DFT results

compound & symmetry & system & theory & remark & result & lab value \\
\hline
zinc-blende MgSe & F-43m & - & r2SCAN meta-GGA & - & mean coefficient of linear thermal expansion at T = 300 K 5.785 ppm/°C; Grüneisen γ(300 K) 0.603; heat capacity Cp at 300 K 45.96 J/(mol K); entropy at 298.15 K 63.88 J/(mol K) & MgSe (rock salt, Fm-3m): heat capacity = 47.98 J/(mol K) (298 K), standard entropy = 62.76 J/(mol K) (298 K) \\
Rh2SbO6 & No. 136 & - & r2SCAN meta-GGA & - & distance to the convex hull 6 meV per atom; cohesive energy Ec 4.57 eV atom⁻¹; density of states at the Fermi level 0.21 per eV per atom; bare linear specific-heat coefficient γb 4.32 mJ/(mol K²); ρ 7.19 g/cm^3; formation enthalpy with spin-orbit coupling -1.181 eV atom⁻¹ & - \\
ScMgPd2Al4 & No. 38 & - & r2SCAN meta-GGA & - & distance to the convex hull 29 meV per atom; cohesive energy Ec 4.21 eV atom⁻¹; density of states at the Fermi level 0.35 per eV per atom; bare linear specific-heat coefficient γb 6.64 mJ/(mol K²); ρ 4.71 g/cm^3 & - \\
LiCaGaN2 & No. 14 & - & r2SCAN meta-GGA & - & constant-volume heat capacity (Cv, 50 K) 8.5 J/(mol K); constant-volume heat capacity (Cv, 100 K) 32.0 J/(mol K); constant-volume heat capacity (Cv, 200 K) 73.0 J/(mol K); constant-volume heat capacity (Cv, 298 K) 95.0 J/(mol K); constant-volume heat capacity (Cv, 600 K) 116.0 J/(mol K); constant-volume heat capacity (Cv, 1000 K) 121.5 J/(mol K) & - \\
NbPt2SSe5 & P3m1 & at 3 GPa & PBEsol+DMFT & - & linear specific heat coefficient γ 8.802 mJ/(mol K²) & - \\
YAgGe & No. 216 & - & r2SCAN meta-GGA & - & entropy of lattice vibrations at 50 K 15.3 J/(mol K); entropy of lattice vibrations at 100 K 44.4 J/(mol K); entropy of lattice vibrations at 200 K 87.9 J/(mol K); entropy of lattice vibrations at 298 K 116.1 J/(mol K); entropy of lattice vibrations at 600 K 167.4 J/(mol K); entropy of lattice vibrations at 1000 K 205.2 J/(mol K) & - \\
LaFe2Si & - & (11-20) film, about 8 Å thick (on the ordered crystal's own axes) & PBEsol+DMFT & - & linear specific heat coefficient γ 46.08 mJ/(mol K²) & - \\
Na2MgGeO4 & Pc & - & r2SCAN meta-GGA & - & constant-volume heat capacity (Cv, 50 K) 22.4 J/(mol K); constant-volume heat capacity (Cv, 100 K) 64.8 J/(mol K); constant-volume heat capacity (Cv, 200 K) 123.2 J/(mol K); constant-volume heat capacity (Cv, 298 K) 152.8 J/(mol K); constant-volume heat capacity (Cv, 600 K) 184.8 J/(mol K); constant-volume heat capacity (Cv, 1000 K) 193.6 J/(mol K) & - \\
C10H8CoN6O4S2 & No. 2 & - & r2SCAN+rVV10 & - & entropy of lattice vibrations at 50 K 43 J/(mol K); entropy of lattice vibrations at 100 K 127 J/(mol K); entropy of lattice vibrations at 200 K 270 J/(mol K); entropy of lattice vibrations at 298 K 394 J/(mol K); entropy of lattice vibrations at 600 K 707 J/(mol K); entropy of lattice vibrations at 1000 K 1011 J/(mol K) & - \\
silicon tetrafluoride (SiF4) & No. 217 & - & r2SCAN+rVV10 & - & entropy of lattice vibrations at 50 K 21.5 J/(mol K); entropy of lattice vibrations at 100 K 51.0 J/(mol K); entropy of lattice vibrations at 200 K 96.0 J/(mol K); entropy of lattice vibrations at 298 K 129.5 J/(mol K); entropy of lattice vibrations at 600 K 200.5 J/(mol K); entropy of lattice vibrations at 1000 K 259.5 J/(mol K) & - \\
MgMnAsO6 & No. 163 & - & r2SCAN+U & - & entropy of lattice vibrations at 50 K 4.5 J/(mol K); entropy of lattice vibrations at 100 K 24.3 J/(mol K); entropy of lattice vibrations at 200 K 80.1 J/(mol K); entropy of lattice vibrations at 298 K 136.8 J/(mol K); entropy of lattice vibrations at 600 K 267.3 J/(mol K); entropy of lattice vibrations at 1000 K 375.3 J/(mol K) & - \\
HfAuAl2 & P4/mmm & - & r2SCAN meta-GGA & - & distance to the convex hull 48 meV per atom; cohesive energy Ec 4.77 eV atom⁻¹; density of states at the Fermi level 0.35 per eV per atom; bare linear specific-heat coefficient γb 3.32 mJ/(mol K²); ρ 10.46 g/cm^3; formation enthalpy with spin-orbit coupling -0.546 eV atom⁻¹ & - \\
PrNi5 & No. 191 & - & PBEsol+DMFT & - & linear specific heat coefficient γ 37.008 mJ/(mol K²) & Sommerfeld coefficient = 40.02 mJ/(mol K²) (hexagonal) \\
La3Pd2Al4 & C2/m & - & r2SCAN meta-GGA & - & distance to the convex hull 91 meV per atom; cohesive energy Ec 4.47 eV atom⁻¹; density of states at the Fermi level 0.71 per eV per atom; bare linear specific-heat coefficient γb 15.12 mJ/(mol K²); ρ 5.76 g/cm^3 & - \\
Zr4Nb2Ga3N3 & C2/c & - & r2SCAN meta-GGA & - & distance to the convex hull 124 meV per atom; cohesive energy Ec 6.00 eV atom⁻¹; density of states at the Fermi level 0.44 per eV per atom; bare linear specific-heat coefficient γb 12.4 mJ/(mol K²); ρ 7.24 g/cm^3 & - \\
Sc4SbAs3 & Pm-3m & - & PET-OMAD-S (machine-learned potential) & doubtful: differences from other cells or methods may come from unequal k-meshes, smearings or other settings & mean coefficient of linear thermal expansion at T = 300 K 9.880 ppm/°C; Grüneisen γ(300 K) 1.288; heat capacity Cp at 300 K 189.52 J/(mol K); entropy at 298.15 K 256.64 J/(mol K) & - \\
Ra2Ag5AmS6 & No. 12 & - & r2SCAN meta-GGA & - & distance to the convex hull 0.0 meV per atom; cohesive energy Ec 3.79 eV atom⁻¹; density of states at the Fermi level 0.15 per eV per atom; bare linear specific-heat coefficient γb 4.8 mJ/(mol K²); ρ 6.98 g/cm^3; formation enthalpy with spin-orbit coupling -1.137 eV atom⁻¹ & - \\
HfZrZn2Al & No. 38 & - & r2SCAN meta-GGA & - & distance to the convex hull 36 meV per atom; cohesive energy Ec 4.10 eV atom⁻¹; density of states at the Fermi level 0.41 per eV per atom; bare linear specific-heat coefficient γb 4.85 mJ/(mol K²); ρ 8.10 g/cm^3; formation enthalpy with spin-orbit coupling -0.383 eV atom⁻¹ & - \\
TlTaWO6 & No. 46 & - & r2SCAN meta-GGA & - & entropy of lattice vibrations at 50 K 43.2 J/(mol K); entropy of lattice vibrations at 100 K 88.2 J/(mol K); entropy of lattice vibrations at 200 K 166.5 J/(mol K); entropy of lattice vibrations at 298 K 230.4 J/(mol K); entropy of lattice vibrations at 600 K 364.5 J/(mol K); entropy of lattice vibrations at 1000 K 473.4 J/(mol K) & - \\
SrIr2Sb2 & No. 11 & - & r2SCAN meta-GGA & - & distance to the convex hull 26 meV per atom; cohesive energy Ec 4.81 eV atom⁻¹; density of states at the Fermi level 0.50 per eV per atom; bare linear specific-heat coefficient γb 5.85 mJ/(mol K²); ρ 10.66 g/cm^3; formation enthalpy with spin-orbit coupling -0.561 eV atom⁻¹ & - \\
Y3Pt4Ga4 & Immm & - & r2SCAN meta-GGA & - & distance to the convex hull 20 meV per atom; cohesive energy Ec 5.34 eV atom⁻¹; density of states at the Fermi level 0.53 per eV per atom; bare linear specific-heat coefficient γb 13.8 mJ/(mol K²); ρ 10.59 g/cm^3; formation enthalpy with spin-orbit coupling -1.105 eV atom⁻¹ & - \\
Fe2RhPd & No. 123 & - & r2SCAN meta-GGA & - & distance to the convex hull 67 meV per atom; cohesive energy Ec 4.85 eV atom⁻¹; density of states at the Fermi level 0.77 per eV per atom; bare linear specific-heat coefficient γb 7.24 mJ/(mol K²); ρ 9.78 g/cm^3 & - \\
CuZn(SO4)2 & No. 14 & - & r2SCAN meta-GGA & - & entropy of lattice vibrations at 50 K 16 J/(mol K); entropy of lattice vibrations at 100 K 56 J/(mol K); entropy of lattice vibrations at 200 K 140 J/(mol K); entropy of lattice vibrations at 298 K 210 J/(mol K); entropy of lattice vibrations at 600 K 370 J/(mol K); entropy of lattice vibrations at 1000 K 509 J/(mol K) & - \\
CaSiP2 & P41212 & - & r2SCAN meta-GGA & - & constant-volume heat capacity (Cv, 50 K) 16.4 J/(mol K); constant-volume heat capacity (Cv, 100 K) 44.0 J/(mol K); constant-volume heat capacity (Cv, 200 K) 73.6 J/(mol K); constant-volume heat capacity (Cv, 298 K) 85.6 J/(mol K); constant-volume heat capacity (Cv, 600 K) 96.0 J/(mol K); constant-volume heat capacity (Cv, 1000 K) 98.4 J/(mol K) & - \\
loellingite iron diarsenide (FeAs2) & - & - & r2SCAN meta-GGA & - & 300 K volume 15.13 Å³ per atom; ρ(300 K) 7.53 g/cm^3; static bulk modulus 148 GPa; bulk modulus B at 0 K 146 GPa; bulk modulus B at 300 K 143 GPa; isobaric heat capacity at 300 K 68.1 J/(mol K) & volume = 15.24 Å³/atom (diffraction), density = 7.4 g/cm³ (loellingite), heat capacity = 74.4 J/(mol K) (löllingite, natural mineral) \\
Hf4Ga3 & No. 191 & - & r2SCAN meta-GGA & - & distance to the convex hull 57 meV per atom; cohesive energy Ec 5.35 eV atom⁻¹; density of states at the Fermi level 0.28 per eV per atom; bare linear specific-heat coefficient γb 4.55 mJ/(mol K²); ρ 11.87 g/cm^3; formation enthalpy with spin-orbit coupling -0.494 eV atom⁻¹ & - \\
Cu7Al & No. 225 & - & r2SCAN meta-GGA & - & distance to the convex hull 9 meV per atom; cohesive energy Ec 3.95 eV atom⁻¹; density of states at the Fermi level 0.25 per eV per atom; bare linear specific-heat coefficient γb 4.72 mJ/(mol K²); ρ 8.32 g/cm^3 & - \\
Ag4In5 & No. 12 & - & r2SCAN meta-GGA & - & distance to the convex hull 74 meV per atom; cohesive energy Ec 2.60 eV atom⁻¹; density of states at the Fermi level 0.34 per eV per atom; bare linear specific-heat coefficient γb 7.20 mJ/(mol K²); ρ 8.40 g/cm^3 & - \\
K2Cd2OSe2 & C2/m & - & r2SCAN+rVV10 & - & constant-volume heat capacity (Cv, 50 K) 74.2 J/(mol K); constant-volume heat capacity (Cv, 100 K) 128.8 J/(mol K); constant-volume heat capacity (Cv, 200 K) 157.5 J/(mol K); constant-volume heat capacity (Cv, 298 K) 165.2 J/(mol K); constant-volume heat capacity (Cv, 600 K) 172.2 J/(mol K); constant-volume heat capacity (Cv, 1000 K) 173.6 J/(mol K) & - \\
Ba2Pd2Bi & No. 15 & - & r2SCAN+rVV10 & - & distance to the convex hull 90 meV per atom; cohesive energy Ec 3.94 eV atom⁻¹; density of states at the Fermi level 0.58 per eV per atom; bare linear specific-heat coefficient γb 6.80 mJ/(mol K²); ρ 8.23 g/cm^3; formation enthalpy with spin-orbit coupling -0.753 eV atom⁻¹ & - \\
VNi6Ge6 & No. 191 & - & PBEsol+DMFT & - & linear specific heat coefficient γ 48.48 mJ/(mol K²) & - \\
Zr4C3P & Pm-3m & - & r2SCAN meta-GGA & - & mean coefficient of linear thermal expansion at T = 300 K 8.492 ppm/°C; Grüneisen γ(300 K) 2.170; heat capacity Cp at 300 K 165.84 J/(mol K); entropy at 298.15 K 168.56 J/(mol K) & - \\